DFT results

compound & space group & system & measured & method & cell volume per atom [Å³/atom] \\
\hline
triclinic KVI4 & P-1, no. 2 & - & - & r2SCAN+U+rVV10 & 38.0 \\
Cs2Tl8Al10HfGe9O40 & P-4 & - & - & HSE & 19.2 \\
LaNiP & P63/mmc & - & - & r²SCAN & 19.1 \\
triclinic InGaSe2I2 & P1, no. 1 & - & - & r2SCAN+D3(BJ) & 33.5 \\
Na2CrNpO6 & P21/c & - & - & r²SCAN & 11.7 \\
rhombohedral zirconium oxide & R-3m, no. 166 & - & ZrO2 (P21/c): volume = 11.73 Å³/atom (298 K, diffraction) & r2SCAN+D3(BJ) & 13.5 \\
orthorhombic La6ScAg5 & Cmmm, no. 65 & - & - & r²SCAN & 28.2 \\
rhombohedral Hf2Mo2TiO10 & R3m, no. 160 & - & - & r²SCAN & 10.1 \\
CaMgPd5P2 & P4/mmm & - & - & r²SCAN & 15.8 \\
tetragonal calcium titanium oxide & I4/mcm, no. 140 & - & volume = 11.76 Å³/atom (298 K, diffraction) & rigid-ion Morse (force field) & 11.3 \\
tetragonal CeRuSiH & P4/nmm, no. 129 & - & - & r²SCAN & 16.2 \\
orthorhombic MgZnSb4 & F222, no. 22 & - & - & r²SCAN & 29.4 \\
HfZr4 & Immm & -2% biaxial strain in the (010) plane & - & HSE & 22.4 \\
triclinic Cu3NiO5 & P-1, no. 2 & - & - & HSE & 10.5 \\
monoclinic Cs2GeW3O12 & C2, no. 5 & - & - & r²SCAN & 14.7 \\
rhombohedral Y3HfAl8 & R3m, no. 160 & - & - & r²SCAN & 19.4 \\
Co3Rh & Pm-3m & - & - & PET-OMat-S (machine-learned potential) & 11.9 \\
YNiGeSi & Cmcm & - & - & PET-OMat-S (machine-learned potential) & 17.0 \\
orthorhombic LaMnGa4 & Pmma, no. 51 & - & - & r²SCAN & 19.1 \\
orthorhombic ZrNb6C2N5 & Imm2, no. 44 & - & - & r²SCAN & 11.1 \\
Magnéli phase tetravanadium heptoxide & - & - & volume = 10.04 Å³/atom (diffraction) & rVV10 & 10.3 \\
Hg5SnSTeSe4 & Cm & - & - & GGA-PBEsol & 23.7 \\
monoclinic ReSnTeS2Se & Cm, no. 8 & - & - & GGA-PBEsol & 23.2 \\
tetragonal SrCaSb & I4/mmm, no. 139 & - & - & HISS+SOC & 34.6 \\
MgSnSeO6 & P312 & - & - & r²SCAN & 11.0 \\
trigonal AgZnScCl6 & P-31c, no. 163 & - & - & r²SCAN & 23.2 \\
tetragonal CaPdCuGe2 & I-4m2, no. 119 & - & - & r²SCAN & 18.1 \\
orthorhombic TiCu3Si3 & Cmcm, no. 63 & - & - & r²SCAN & 12.9 \\
tetragonal MgCdCo2Te4 & I-4m2, no. 119 & - & - & GGA-PBEsol & 21.9 \\
orthorhombic Ca2Pd3Sn4 & Cmce, no. 64 & - & - & r²SCAN & 21.9 \\
hexagonal HfCuSi & P63/mmc, no. 194 & - & - & HSE12s & 15.4 \\
tetragonal PrFe4B4 & P42/n, no. 86 & - & - & r²SCAN & 11.0 \\